| Formula | Symmetry | Case | Functional | Remark | Result | lab value |
|---|---|---|---|---|---|---|
| Ac2O2Te | P-3m1 | - | HSE06 | - | calculated bandgap 1.96 eV | - |
| CdGe5Te6 | P3m1 | - | r2SCAN+rVV10 | - | V/N 28.2 Å^3/atom | - |
| Mg6FeO8 | Fm-3m | - | r2SCAN+U | - | maximum local magnetic moment 1.89 μB; J_s 0.00 T; energy change from FM to the most stable non-FM ordering -1 meV per magnetic atom | - |
| copper rhodium oxide (CuRhO2) | R-3m | - | LDA | - | calculated minimum direct energy gap 1.07 eV | - |
| GaAlN2 | P3m1 | on the lattice of InAlN2 | RPBE | - | calculated min. direct gap 1.506 eV | - |
| Nb-Fe-Al compound NbFe4Al8 | I4/mmm | - | r²SCAN | - | net magnetic moment μ 0.52 Bohr magnetons per atom | - |
| tantalum diphosphide | C2/m | - | PBEsol | - | calculated bandgap 0.00 eV | - |
| K2LiInF6 | Fm-3m | - | r²SCAN | - | V/N 13.8 Å^3/atom | - |
| cesium copper antimonide (CsCu4Sb2) | P6_3/mmc | - | r2SCAN+rVV10 | - | V/N 21.9 Å^3/atom | - |
| Al2NaSbTe2 | I-4m2 | - | HSEsol | - | V/N 32.1 Å^3/atom | - |
| Mn2BC2 | I4/mmm | - | r²SCAN | - | maximum local magnetic moment 3.33 μB; J_s 0.00 T; absolute spin polarisation at the Fermi level 0.0 %; energy change from FM to the most stable non-FM ordering -204.5 meV per magnetic atom | - |
| sodium osmium tantalum oxide (Na2OsTaO6) | P2_1/c | - | r²SCAN | - | crystal density 7.49 g/cm³; E_hull (compound itself excluded from the hull) 6 meV per atom; atomization energy per atom 5.69 eV/atom | - |
| AgCuAl2 | - | (110) film, about 8 Å thick, with Au for the outermost Ag | PBE | - | work function Φ 4.30 eV | - |
| HfNiSi | F-43m | -2.25% biaxial strain in the (001) plane | PBE | doubtful | static dielectric constant κ 24.1 | - |
| ordered AlP0.25As0.75 | R3m | - | PET-OMat-S (machine-learned potential) | - | lowest ω_opt(Γ) (< 0 if imaginary) 59.82 cm^-1; direction-averaged lattice contribution to the thermal conductivity at 300 K 47.76 W/(m K); κ_L (⊥ c, 300 K) 54.26 W/(m K); directionally averaged lattice thermal conductivity at 300 K without isotope scattering 47.76 W/(m K) | - |
| cesium gallium tin oxide (Cs2Ga2Sn3O10) | C2/m | - | r²SCAN | - | net magnetic moment μ 0.00 Bohr magnetons per atom | - |
| sodium cyanate | Fdd2 | - | PBE | - | crystal density 1.61 g/cm³; E_hull (compound itself excluded from the hull) 46 meV per atom; atomization energy per atom 5.25 eV/atom | - |
| Fr2LiOsC6N6 | Fm-3m | - | r2SCAN+rVV10 | - | net magnetic moment μ 0.06 Bohr magnetons per atom | - |
| OsB | P-6m2 | - | HSE06 | - | calculated bandgap 0.00 eV | - |
| ordered Rb0.25Li0.75I | Pm-3m | - | PBEsol | - | electron band mass 0.31 m_0 | - |
| rhodium manganese antimonide (Rh2MnSb) | I4/mmm | - | r2SCAN+rVV10 | - | V/N 15.1 Å^3/atom | - |
| zinc-blende ZnSe | - | +1.6% isotropic strain within the (001) plane | PET-MAD-S 1.6 (machine-learned potential) | - | lowest ω_opt(Γ) (< 0 if imaginary) 203.0 cm^-1; direction-averaged lattice contribution to the thermal conductivity at 300 K 19.54 W/(m K); κ_L (⊥ c, 300 K) 19.58 W/(m K); lattice thermal conductivity κ_L along c at 300 K 19.48 W/(m K); directionally averaged lattice thermal conductivity at 300 K without isotope scattering 20.88 W/(m K) | unstrained ZnSe (F-43m): thermal conductivity 0.19 W/(cm K), or 19 W/(m K) (298 K); unstrained ZnSe (sphalerite, F-43m): thermal conductivity 19 W/(m K) |
| calcium lead titanium oxide (CaPbTi2O6) | Cmc2_1 | - | r²SCAN | - | net magnetic moment μ 0.00 Bohr magnetons per atom | - |
| As4S5 | P21/m | - | r2SCAN+D4 | - | V/N 25.6 Å^3/atom | volume 25.17 Å³/atom (diffraction) |
| NaRuO3 | R-3c | - | r²SCAN | - | maximum local magnetic moment 1.29 μB; J_s 0.00 T | - |
| potassium silver arsenide (K2AgAs) | Cmcm | - | HSE06 | - | calculated minimum direct energy gap 1.97 eV | - |
| NiAs-type CuSn | - | - | r²SCAN | - | electronic density of states near the Fermi level (within about 0.2 eV) 0.299 states/eV per atom; mean magnitude of the group velocity on the Fermi surface 11.73 10⁵ m/s; free-carrier plasma energy averaged over all directions 8.306 eV; bare in-plane plasma frequency ω_p,ab 8.609 eV; intraband plasma energy for polarisation parallel to the c axis 7.665 eV; bulk resistivity × MFP, directional mean 9.077 10⁻¹⁶ Ω m² | - |
| rhombohedral perovskite potassium niobate | - | -0.75% isotropic strain within the (0001) plane | PBEsol | - | lowest ω_opt(Γ) (< 0 if imaginary) 178.6 cm^-1; direction-averaged lattice contribution to the thermal conductivity at 300 K 8.484 W/(m K); κ_L (⊥ c, 300 K) 8.457 W/(m K); lattice thermal conductivity κ_L along c at 300 K 8.538 W/(m K); directionally averaged lattice thermal conductivity at 300 K without isotope scattering 8.532 W/(m K) | unstrained KNbO3 (orthorhombic, Amm2): thermal conductivity 4 W/(m K) |
| zirconium disulfide | - | two-dimensional crystal, +1% equibiaxial in-plane strain | PBE | - | electron affinity (EA) 5.22 eV | - |
| nickel aluminum sulfide (NiAl2S4) | P-3m1 | - | r²SCAN | the magnetic order is undecided | maximum local magnetic moment 1.45 μB; J_s 0.17 T; energy change from FM to the most stable non-FM ordering 0.0 meV per magnetic atom | - |
| sodium rhenium oxide (NaReO3) | P-1 | - | r²SCAN | - | crystal density 6.76 g/cm³; E_hull (compound itself excluded from the hull) 129 meV per atom; atomization energy per atom 5.17 eV/atom | - |
| lithium tantalum selenide (Li3TaSe4) | P-43m | - | r2SCAN+rVV10 | - | crystal density 3.64 g/cm³; E_hull (compound itself excluded from the hull) 52 meV per atom; atomization energy per atom 4.13 eV/atom | - |